{"compound": "rhombohedral Sr4CaAl9", "space_group": "#166", "method": "r2SCAN", "bulk modulus [GPa]": 46}
{"compound": "defect chalcopyrite ZnIn2Se4(100) on a cubic CaSe(100) substrate", "method": "r²SCAN+rVV10 with HSE06 band edges", "valence band lineup (ZnIn2Se4 measured from CaSe) [eV]": -1.47, "conduction band lineup (ZnIn2Se4 measured from CaSe) [eV]": -2.50}
{"compound": "tetragonal barium squarate", "space_group": "#141", "method": "MACE-MPA-0 (machine-learned potential)", "cell volume per atom [Å³/atom]": 17.5, "measured": "BaC4O4 (I4/mcm): volume 13.94 Å³/atom (diffraction)"}
{"compound": "tetragonal Sr4Mg3Al", "space_group": "#123", "method": "r2SCAN", "shear elastic modulus [GPa]": 14.8, "Young's modulus [GPa]": 36.6, "Poisson ratio (ν)": 0.23, "ρ [g/cc]": 2.65, "modulus of hydrostatic compression [GPa]": 22.9, "universal anisotropy index A^U": 2.0}
{"compound": "rhombohedral RbSe3Br", "space_group": "#160", "method": "PBEsol", "remark": "doubtful", "hole eff. mass (directional harmonic avg.) [m₀]": 2.409}
{"compound": "Ba2PdP2", "space_group": "C2/m", "method": "HSE06", "theoretical bandgap [eV]": 0.00}
{"compound": "orthorhombic chromium disilicide", "space_group": "#70", "system": "at T = 600 K", "method": "r2SCAN", "3rd-order/2nd-order force ratio in percent for thermal displacements with classical statistics": 16, "percent of heat-carrying phonon scattering due to four-phonon processes": 11, "off-diagonal contribution to lattice thermal conductivity in percent": 4}
{"compound": "tetragonal EuCo2P2", "space_group": "#139", "method": "r2SCAN", "Eu 5d partial density of states at the Fermi level per eV per Eu atom": 0.46, "Eu 4f partial density of states at the Fermi level per eV per Eu atom": 0.56, "Co 3d partial density of states at the Fermi level per eV per Co atom": 0.65, "P 3p partial density of states at the Fermi level per eV per P atom": 0.30}
{"compound": "Cs3H2F", "space_group": "Immm", "method": "PBEsol", "S-wave velocity of the polycrystalline material [km s⁻¹]": 1.459, "elastic-constant Debye temperature TD [K]": 157.1}
{"compound": "cubic RhPtZnIn", "space_group": "#216", "method": "r2SCAN", "magnetic moment on the rhodium atom [μ_B]": 0.12, "magnetic moment on the platinum atom [μ_B]": 0.04}
{"compound": "orthorhombic BaCo2Al5", "space_group": "#71", "method": "r2SCAN", "bulk modulus [GPa]": 60}
{"compound": "tetragonal La2Cu3AuGa4", "space_group": "#115", "method": "r2SCAN", "La 5d partial density of states at the Fermi level per eV per La atom": 1.10, "La 4f partial density of states at the Fermi level per eV per La atom": 0.093, "Cu 3d partial density of states at the Fermi level per eV per Cu atom": 0.16, "Au 5d partial density of states at the Fermi level per eV per Au atom": 0.15, "Ga 4s partial density of states at the Fermi level per eV per Ga atom": 0.043, "Ga 4p partial density of states at the Fermi level per eV per Ga atom": 0.60}
{"compound": "rhombohedral La6TeO12", "space_group": "#148", "method": "r2SCAN", "root-mean-square displacement of La along one axis at 298 K [Å]": 0.070, "root-mean-square displacement of Te along one axis at 298 K [Å]": 0.058, "root-mean-square displacement of O along one axis at 298 K [Å]": 0.087}
{"compound": "LiGaSi2O6", "space_group": "C2/c", "system": "self-trapped electron", "method": "r2SCAN", "remark": "The perfect crystal gains by a distortion that a defect or a carrier set off in another calculation, so it is probably unstable at 0 K, and these numbers are for the undistorted form", "E_trap [eV]": 0.32, "Ec − Et [eV]": 2.28, "energy cost of the lattice distortion [eV]": 1.96, "hopping barrier [eV]": 0.32}
{"compound": "monoclinic ZnAu2F8", "space_group": "#14", "system": "vacant F site (VF), Wyckoff position 4e (0.07, 0.1, 0.19), at the chemical potential limit most favorable to the defect", "method": "r²SCAN with HSE06 band edges", "remark": "further charges may be stable", "formation energy at the VBM for charge state +1 [eV]": -0.50, "formation energy at the VBM for charge state 0 [eV]": 1.02, "formation energy at the VBM for charge state -1 [eV]": 4.82}
{"compound": "orthorhombic scandium(III) selenide", "space_group": "#70", "method": "HSE06", "theoretical minimum direct band gap [eV]": 1.48, "theoretical band gap with SOC [eV]": 1.30, "measured": "band gap 2.13 eV"}